Simulation summary

Within r²SCAN, MnScInS4 [Imma] (at 600 K) is found to have a 3rd-order/2nd-order force ratio in percent for thermal displacements with classical statistics of 29, a percent 4-phonon contribution to τ⁻¹ of heat-carrying phonons of 16 and a percentage contribution of tunneling to thermal conductivity of 13.
tetragonal LiYO$_2$ was studied in r²SCAN, where its atomic volume equals 12.7 Å³/atom. In experiments on LiYO2 (P21/c), the volume is 12.87 Å³/atom (diffraction).
Within r2SCAN+U+rVV10, CoPa6Cl15 [Im-3m] is found to have a saturation magnetic polarisation J$_s$ of 0.036 T.
a (10-11)-oriented rhombohedral CsKSb surface [R-3m, No. 166] was studied in r2SCAN+rVV10, where its surface energy equals 0.25 J m-2.